DFT results

With r2SCAN+D3(BJ), we obtain for Sb incorporated on the Se sublattice (Sb(Se)) in P2Se in P21/m (1-in-8 replacement) a lattice constant a of 5.230 Å, a lattice constant b of 3.408 Å, a lattice constant c of 7.492 Å, a mean distance from the doped site to its 2 nearest neighbours of 2.555 Å and a change in volume per atom of 0.567 %.

Experimentally, PdCu (Pm-3m) has a = 2.99 Å (CsCl type). Calculations on B2 PdCu in Pm-3m with r2SCAN yield a lattice constant a of 2.984 Å.

With r2SCAN, we obtain for LaPtIn4Ga2 in P4/mmm ((001) in-plane biaxial strain of -1.5%) a lattice constant a of 4.523 Å, a lattice constant c of 8.809 Å, a density of 8.595 g/cm³, a mean distance to the nearest neighbour of 2.748 Å, a shortest distance from Ga to its first shell of neighbours of 2.402 Å and a longest distance from Ga to its first shell of neighbours of 2.402 Å.

Calculations on olivine-type Mg2GeSe4 with optB86b-vdW yield a lattice constant a of 13.495 Å, a lattice constant b of 7.849 Å and a lattice constant c of 6.356 Å.

Calculations on Au5Ag5Sn2 in C2/m with r2SCAN yield a lattice constant a of 12.93 Å, a lattice constant b of 4.143 Å and a lattice constant c of 9.318 Å.

Measurements on CuFeS2 (I-42d) find a = 5.251 Å (tetragonal). Calculations on chalcopyrite CuFeS2 with HSEsol yield a lattice constant a of 5.261 Å and a lattice constant c of 10.377 Å.

Calculations on Zr2Cu2Si2AsP in P4mm with r2SCAN yield a lattice constant a of 3.614 Å and a lattice constant c of 9.614 Å.

Calculations on Ir2ZnAl in P4/mmm with r2SCAN yield a lattice constant a of 2.991 Å, a lattice constant c of 6.010 Å, a density of 14.73 g/cm³ and a mean distance to the nearest neighbour of 2.586 Å.

Calculations on WMo2Se2Te4 in P3m1 ((0001) in-plane biaxial strain of +1%) with r2SCAN+rVV10 yield a lattice constant a of 3.486 Å, a lattice constant c of 21.39 Å, a density of 7.702 g/cm³, a mean distance to the nearest neighbour of 2.665 Å, a shortest distance from Te to its first shell of neighbours of 2.710 Å and a longest distance from Te to its first shell of neighbours of 2.711 Å.

With r2SCAN, we obtain for Hg incorporated on the Cu sublattice (Hg(Cu)) in chalcopyrite CuInTe2 (1-in-10 replacement) a lattice constant a of 6.280 Å, a lattice constant c of 12.60 Å, a mean distance from the doped site to its 4 nearest neighbours of 2.844 Å and a change in volume per atom of 2.471 %.

Calculations on γ'-Bi2MoO6 with BLYP (remark: it relaxed far from the starting structure) yield a lattice constant a of 17.782 Å, a lattice constant b of 23.707 Å, a lattice constant c of 5.900 Å and a cell angle β of 90.42 degrees.

Calculations on chalcopyrite GaAlP2 ((001) in-plane biaxial strain of +1.5%) with r2SCAN yield a lattice constant a of 5.543 Å, a lattice constant c of 10.78 Å, a density of 3.183 g/cm³, a mean distance to the nearest neighbour of 2.378 Å, a shortest distance from Al to its first shell of neighbours of 2.378 Å and a longest distance from Al to its first shell of neighbours of 2.378 Å.

Calculations on TiBi2FeO6 in R-3 with r2SCAN yield a lattice constant a of 5.734 Å, a lattice constant c of 13.12 Å, a density of 8.238 g/cm³ and a mean distance to the nearest neighbour of 2.071 Å.

Calculations on Si incorporated on the As sublattice (Si(As)) in FrK2As in Fm-3m (1-in-8 replacement) with r2SCAN yield a lattice constant a of 8.411 Å, a mean distance from the doped site to its 8 nearest neighbours of 3.685 Å and a change in volume per atom of 1.278 %.

With r2SCAN, we obtain for Cd2Hg2ZnS5 in I-4m2 a lattice constant a of 4.081 Å, a lattice constant c of 29.24 Å, a density of 5.808 g/cm³ and a mean distance to the nearest neighbour of 2.491 Å.

Calculations on Ti2MoC2Si in P3m1 with r2SCAN yield a lattice constant a of 3.059 Å and a lattice constant c of 17.68 Å.

With r2SCAN, we obtain for La2PtAs2 in P63/mmc a lattice constant a of 4.375 Å, a lattice constant c of 15.33 Å, a density of 8.137 g/cm³, a mean distance to the nearest neighbour of 2.874 Å, a shortest distance from La to its first shell of neighbours of 3.105 Å and a longest distance from La to its first shell of neighbours of 3.238 Å.

Calculations on Fe5Ge in P-3m1 with r2SCAN yield a lattice constant a of 4.068 Å, a lattice constant c of 5.004 Å, a density of 8.149 g/cm³ and a mean distance to the nearest neighbour of 2.472 Å.

Calculations on Cs2TeCl4Br2 in I4/mmm with HSE06 yield a lattice constant a of 7.754 Å, a lattice constant c of 10.75 Å, a density of 3.571 g/cm³ and a mean distance to the nearest neighbour of 2.865 Å.

With r2SCAN, we obtain for Ga3AlSbAs3 in Pm a lattice constant a of 6.724 Å, a lattice constant b of 4.083 Å, a lattice constant c of 7.062 Å, a density of 4.991 g/cm³, a mean distance to the nearest neighbour of 2.477 Å and a β of the conventional cell of 90.01 °.

With r2SCAN, we obtain for CuPt-ordered GaAlAs2 a lattice constant a of 4.012 Å, a lattice constant c of 19.65 Å, a density of 4.485 g/cm³, a mean distance to the nearest neighbour of 2.455 Å and a shortest distance from Ga to another atom of 2.457 Å.

As measured, Na3Sb (P63/mmc) has a = 5.366 Å (Na3As type). Calculations on hexagonal Na3Sb in P63/mmc with BEEF-vdW yield a lattice constant a of 5.377 Å and a lattice constant c of 9.552 Å.

Calculations on La4AuAg2Ga in R-3m with r2SCAN yield a lattice constant a of 5.354 Å, a lattice constant c of 26.33 Å, a density of 7.910 g/cm³ and a mean distance to the nearest neighbour of 3.247 Å.

Experiment gives PdCu4 (P42/m) a = 5.826, c = 7.328 Å (diffraction). With r2SCAN, we obtain for PdCu4 in P42/m a lattice constant a of 5.821 Å and a lattice constant c of 7.241 Å.